| Crystal | Symmetry | Functional | Result | measured |
|---|---|---|---|---|
| cubic V-Rh-Ga compound V6RhGa | #200 | r²SCAN | G 95 GPa; elastic modulus 247 GPa | - |
| orthorhombic Fe5Ga2Si (iron gallium silicide) | #59 | r²SCAN | G 38 GPa; elastic modulus 105 GPa | - |
| orthorhombic DyFe5B2 (dysprosium iron boride) | #71 | r²SCAN | G 103 GPa; elastic modulus 258 GPa | - |
| cubic Ag2W2O7 (silver tungsten oxide) | #227 | r2SCAN+U | G 109 GPa; elastic modulus 274 GPa | - |
| NbRu | P4/mmm | r²SCAN | G 58 GPa; elastic modulus 162 GPa | - |
| rhombohedral Sc-Pd-Au compound Sc4Pd3Au | #166 | r²SCAN | G 38.3 GPa; elastic modulus 104 GPa; Poisson's ratio σ 0.36; mass per unit volume 7.91 g/cm³; bulk modulus 119 GPa; universal anisotropy factor A_U 0.04 | - |
| orthorhombic Mo2OsB2 (molybdenum osmium boride) | #58 | r²SCAN | G 169 GPa; elastic modulus 435 GPa; Poisson's ratio σ 0.29; mass per unit volume 12.1 g/cm³; bulk modulus 339 GPa; universal anisotropy factor A_U 0.44 | - |
| rhombohedral Sr-Ca-Mg-Au compound SrCaMg2Au4 | #166 | r²SCAN | G 23.2 GPa; elastic modulus 60.5 GPa; Poisson's ratio σ 0.30; mass per unit volume 8.51 g/cm³; bulk modulus 47.5 GPa; universal anisotropy factor A_U 0.44 | - |
| monoclinic TlBaPrSc2Se2S4 | #9 | r²SCAN | G 25 GPa; elastic modulus 65 GPa | - |
| tetragonal Tl2CdGeTe4 | #121 | r2SCAN+rVV10 | G 13.5 GPa; elastic modulus 34.7 GPa; Poisson's ratio σ 0.29; mass per unit volume 7.24 g/cm³; bulk modulus 26.9 GPa; universal anisotropy factor A_U 0.29 | - |
| SrRh2P2 | I4/mmm | r²SCAN | G 41.0 GPa; elastic modulus 108 GPa; Poisson's ratio σ 0.31; mass per unit volume 6.40 g/cm³; bulk modulus 89.9 GPa; universal anisotropy factor A_U 1.9 | - |
| HfF4 | C2/c | r²SCAN | G 87.0 GPa; elastic modulus 218 GPa; Poisson's ratio σ 0.26; mass per unit volume 7.02 g/cm³; bulk modulus 145 GPa; universal anisotropy factor A_U 0.32 | density 7.1 g/cm³ (monoclinic, 298 K) |
| C22H24CuN4O4 | P-1 | r2SCAN+rVV10 | G 5.9 GPa; elastic modulus 15.4 GPa; Poisson's ratio σ 0.30; mass per unit volume 1.57 g/cm³; bulk modulus 11.7 GPa; universal anisotropy factor A_U 6.6 | - |
| half-Heusler ZrCoBi | - | r²SCAN | G 70.0 GPa; elastic modulus 178 GPa; Poisson's ratio σ 0.27; mass per unit volume 10.1 g/cm³; bulk modulus 131 GPa; universal anisotropy factor A_U 0.36 | Poisson's ratio 0.278 (polycrystal, 295 K, ultrasonic speeds of sound) |
| Mg4Nb2O9 | P-3c1 | r²SCAN | G 80 GPa; elastic modulus 206 GPa | - |
| Ba2HoRuO6 | Fm-3m | r²SCAN | G 87.5 GPa; elastic modulus 221 GPa; Poisson's ratio σ 0.26; mass per unit volume 7.31 g/cm³; bulk modulus 153 GPa; universal anisotropy factor A_U 0.30 | - |